Simulation summary

When InAu3 (Pmmn) is measured, the volume is 17.98 Å³/atom (diffraction). At the r²SCAN level, ε-InAu$_{3}$ shows an average volume per atom of 18.4 Å³/atom. According to r²SCAN, orthorhombic GaRh$_{6}$Sc$_{5}$ (Immm, #71) has a plasma frequency ω$_{p}$ of 3.22 eV, an rms Fermi velocity ⟨v_F²⟩^(1/2) of 5.29 ×10⁵ m/s, a ρλ of 26.7 ×10⁻¹⁶ Ω m², a ħω_p,min of 3.00 eV, a highest plasma frequency ω$_{p}$ in any direction of 3.50 eV and a ρ × λ (best axis) of 22.8 ×10⁻¹⁶ Ω m². At the r2SCAN+U level, tetragonal CrBiSbO$_{6}$ (P4$_{2}$nm, #102) shows an electron DOS effective mass of 1.3 m₀, an effective DOS N$_{c}$ (T = 300 K) of 3.6e+19 per cm³, an energy offset of the next same-spin conduction band of 0.25 eV, a hole eff. mass of 3.0 m₀, a density of states effective mass of holes of 8.8 m₀ and a valence-band effective DOS at 300 K of 6.6e+20 per cm³. According to PET-OMat-S (machine-learned potential), cubic GaAl$_{3}$Ru$_{4}$Fe$_{4}$Nb$_{4}$ (P-43m, #215) has a formation energy of -0.43 eV per atom. At the HSE level, tetragonal CdRbAs (P4/nmm, #129) shows a computed VBM–CBM gap of 0.83 eV. According to HSE, vanadium incorporated on the antimony sublattice in rhombohedral NdBa$_{2}$SbO$_{6}$ (R-3, #148) (remark: 4f levels left out) has a (0/2+) defect level above the top of the valence band of 1.28 eV, a (0/2+) defect level below the bottom of the conduction band of 4.45 eV, a (1-/0) defect level above the top of the valence band of 2.58 eV, a (1-/0) defect level below the bottom of the conduction band of 3.14 eV, a (2-/1-) defect level above the top of the valence band of 3.63 eV and a (2-/1-) defect level below the bottom of the conduction band of 2.09 eV. According to r²SCAN, the cubic Ru$_{2}$Cd$_{2}$O$_{7}$ (111) surface (Fd-3m, #227) (remark: may be polar) has a surface formation energy of 1.23 J m-2. According to r2SCAN+rVV10, rhombohedral AuPd$_{2}$Cs$_{2}$ (R-3m, #166) has a net spin moment μ$_{S}$ from a spin-orbit calculation of 0.26 μB per formula unit. According to r2SCAN+rVV10, monoclinic RhTeCl (C2/m, #12) has a formation energy of -0.70 eV per atom. At the r²SCAN level, orthorhombic SnAu$_{3}$Mg$_{2}$Y$_{3}$ (Amm2, #38) shows a per-atom electron population of the occupied Y(4d) states of 2.2, a mean energy of the filled yttrium 4d states measured from the Fermi level of -2.19 eV, a per-atom electron population of the occupied Au(5d) states of 9.6, a mean energy of the filled gold 5d states measured from the Fermi level of -5.12 eV, a per-atom electron population of the occupied Sn(5s) states of 1.5 and a mean energy of the filled tin 5s states measured from the Fermi level of -7.54 eV. At the HSE level, monoclinic Ba$_{2}$SiPo$_{2}$S$_{2}$ (P2$_{1}$/m, #11) shows a computed VBM–CBM gap of 1.53 eV. According to r²SCAN, a (001) slab of tetragonal dicobalt germanide (Co$_{2}$Ge) (P4/nmm, #129) (11.7 Å film) has an electron work function of 4.53 eV.